We ran r²SCAN+U shifted to the HSE06 gap on FeO4Rb2Tl [I-4] and found that its refractive index perpendicular to the c axis at 589 nm is 2.09 and its refractive index at 589 nm for light polarized along c is 2.01.

When Ba2MgS3 [Pnma] is calculated with r²SCAN+rVV10, the electron DOS effective mass is 0.62 m_0, the NC (300 K) is 1.2e+19 cm⁻³, the CB1–CB2 separation is 0.37 eV, the hole effective mass mh* is 2.2 m_0, the valence-band density-of-states effective mass is 3.1 m_0 and the effective DOS Nv (T = 300 K) is 1.4e+20 cm⁻³.

We ran r²SCAN+rVV10 and r²SCAN on selenium disulfide (SeS2) [C2] and found that its elastic modulus c44 is 8.6 GPa, its elastic modulus c55 is 23.9 GPa, its elastic modulus c66 is 3.4 GPa, its elastic modulus c15 is -9.9 GPa, its elastic modulus c25 is 2.1 GPa and its elastic modulus c35 is -32.9 GPa.

We ran r2SCAN meta-GGA on AlB2Ti2 [Cmmm] and found that its occupation n_3d per Ti atom is 2.9, its titanium 3d band centre (filled states only, Fermi level at zero) is -2.60 eV, its occupation n_3p per Al atom is 2.2, its aluminum 3p band centre (filled states only, Fermi level at zero) is -3.77 eV, its occupation n_2p per B atom is 2.6 and its boron 2p band centre (filled states only, Fermi level at zero) is -4.58 eV.

We ran r2SCAN meta-GGA on silver (Ag) [Fm-3m] (-0.8% uniaxial deformation along [111]) and found that its ab-plane electron-phonon resistivity at 300 K is 1.767 μΩ·cm, its phonon-limited electrical resistivity ρc at 300 K is 1.733 μΩ·cm, its total EPC strength λ is 0.140 and its electronic mean free path ℓ at 300 K is 49.97 nm. Measurements on unstrained Ag (Fm-3m) find a resistivity of 1.63 μΩ cm (bulk), a resistivity of 1.6 μΩ cm (300 K) and an electron–phonon coupling constant of 0.11 (tunnelling).

When I41/amd GdVO4(100) on P-31m InSiTe3(0001) is calculated with r²SCAN+rVV10 with HSE06 band edges (remark: 4f levels left out), the valence band step from InSiTe3 to GdVO4 is -3.12 eV and the conduction band step from InSiTe3 to GdVO4 is 0.46 eV.

When an InAsSb (Sb fraction 0.25)/CdSe heterostructure on CdSe(110) is calculated with HSE06+SOC, the valence band step from CdSe to InAs0.75Sb0.25 is 1.132 eV, the calculated bandgap of InAs0.75Sb0.25 is 0.080 eV and the calculated bandgap of CdSe is 1.387 eV.

When C8H8N2O2 [P-1] is calculated with r²SCAN+rVV10, the cell volume per atom is 9 Å³ per atom. As measured, it has a volume of 9.05 Å³/atom (293 K, diffraction).

When AgFeMo2O8 [C2/c] is calculated with r²SCAN+U, the energy above hull (E_hull) is 8 meV per atom and the ρ is 4.51 g/cc.

We ran HSE06+D3 on BaGeSb2 [I-42d] and found that its calculated energy band gap is 0.0 eV.

We ran HSE06+D3 on ScSeF [C2/m] (+2.25% biaxial strain in the (001) plane) and found that its lowest optical phonon frequency at Γ (imaginary shown as negative) is 85.76 cm-1.

When Cs3Bi2Br9 [P-3m1] is calculated with r²SCANh, the calculated lowest direct bandgap is 3.38 eV. In the lab, Cs3Bi2Br9 (P-3m1) shows an optical gap of 2.58 eV (layered vacancy-ordered triple perovskite, powder, 300 K, diffuse reflectance).

When Am2Cs2O7Ra [I4/mmm] is calculated with r2SCAN meta-GGA, the spacing between the uppermost valence band and the next one of like spin is 0.00 eV.

We ran r²SCAN+rVV10 on Tl4CdBr6 [P4/mnc] and found that its energy above hull (E_hull) is 0.0 meV per atom, its cohesive energy of the solid is 2.78 eV/atom, its ρ is 6.87 g/cc and its spin-orbit-corrected formation energy per atom is -0.929 eV/atom.

We ran r²SCAN shifted to the HSE06 gap on Cu4Te4Ti [I-42m] and found that its calculated blueshift of the absorption onset from the bandgap is 0.35 eV, its direct absorption onset at α = 10 μm⁻¹ is 1.99 eV, its direct absorption coefficient at 589 nm is 19 per μm and its ideal solar cell efficiency for a 0.5 μm thick absorber with direct absorption only is 19.8 %.

We ran r2SCAN meta-GGA on Ba2IrNiZn6 [R-3m] and found that its total DOS at the Fermi energy calculated with SOC is 0.25 per eV per atom.